Calculated properties

HfTaSe4 (space group C2/m) | r2SCAN+rVV10 | second-order elastic constant C44 50.4 GPa | second-order elastic constant C55 32.8 GPa | second-order elastic constant C66 18.0 GPa | second-order elastic constant C15 -8.2 GPa | second-order elastic constant C25 -3.4 GPa | second-order elastic constant C35 -32.5 GPa
LaSF (space group P4/nmm) | GW (G0W0 from r2SCAN) | calculated smallest direct band-gap energy E_g,dir 3.06 eV | quasiparticle weight at the valence band maximum 0.78 | quasiparticle residue at the bottom of the conduction band 0.81 | calculated E_g^SOC 3.03 eV | calculated minimum vertical band gap in the presence of SOC 3.03 eV [observed: optical gap = 2.8 eV (at an unstated temperature), band gap = 2.71 eV (powder, diffuse reflectance)]
ZnGa5Al6 (space group C2/m) | r²SCAN | G-modulus 15.0 GPa | modulus of elasticity in tension 42.1 GPa | Poisson ratio 0.41 | density ρ 4.89 g cm⁻³ | bulk modulus B 75.6 GPa | universal anisotropy index A^U 0.38
NaP (space group P212121), point defect S_P, on the 4a site, fractional coordinates 0.15, 0.18, 0.12 | HSE | (0/+1) level relative to the valence band maximum 0.76 eV | (0/+1) level's depth below the conduction band minimum 0.80 eV | (-1/0) level relative to the valence band maximum 0.96 eV | (-1/0) level's depth below the conduction band minimum 0.59 eV
ZrSn3Se8 (space group P2/m) | HISS | calculated smallest direct gap 1.144 eV
BaMgSe2 (space group Pnma) | r²SCAN | ΔH_f -1.92 eV per atom
CuGaSeS (space group I212121), point defect Se_S, at the defect's most favorable μ limit | r2SCAN with HSE06 band edges | ΔE_f(q = 0) with the Fermi energy at the VBM 0.01 eV
Sm2O2(CN2) (space group P-3m1), point defect Cl_O | HSE (remark: further charges may be stable; 4f levels left out) | (0/+1) level relative to the valence band maximum 4.32 eV | (0/+1) level's depth below the conduction band minimum 0.73 eV | (-1/0) level relative to the valence band maximum 4.58 eV | (-1/0) level's depth below the conduction band minimum 0.47 eV
Zr4MnRu3 (space group P4/mmm) | r²SCAN | unscreened free-electron (Drude) plasma energy 3.89 eV | lowest principal unscreened plasma frequency 3.69 eV | lowest bulk plasmon energy 12.32 eV | solar absorptance at zero transmittance 43 % | luminous transmittance of a 10 nm thick film 22 % | width of the hyperbolic region 0.00 eV
ScFeCo2 (space group R-3m) | r²SCAN | electric field gradient V_zz at Co 5.73 ×10²¹ V/m² | electric field gradient asymmetry η at the cobalt nucleus 0.52 | unsigned quadrupole coupling constant (QCC) of Co 58.2 MHz | highest pure quadrupole resonance frequency of cobalt 12.1 MHz
GeV2S4 (space group Fd-3m), (210) facet | r²SCAN | E_surf 0.70 J/m^2
spinel Hf3N4 | r²SCAN | B_0 230 GPa [observed: Hf3N4 (cubic (c-Hf3N4), I-43d): bulk modulus = 227 GPa]
Zn3Al2SeS5 (space group R3), evaluated at temperature T = 300 K | r²SCAN | κ_lat (a axis) 9.9 W/mK | lattice thermal conductivity along the b axis 9.9 W/mK | lattice thermal conductivity along the c axis 9.2 W/mK
Cu2HgSnSe3Te (space group Cm) | PBEsol+D3(BJ) | average DOS within approximately ±0.4 eV of the Fermi level 0.183 states/eV per atom
LaFBr2 (space group P63/mmc), +0.75% uniaxial deformation along [11-20] | HSE06+D3 (remark: doubtful: the cell may not be fully relaxed) | V/N 27.5 Å³/atom
Sc2Zn3In3 (space group Pmmm) | r²SCAN | ρλ along the worst axis 15.4 ×10⁻¹⁶ Ω m²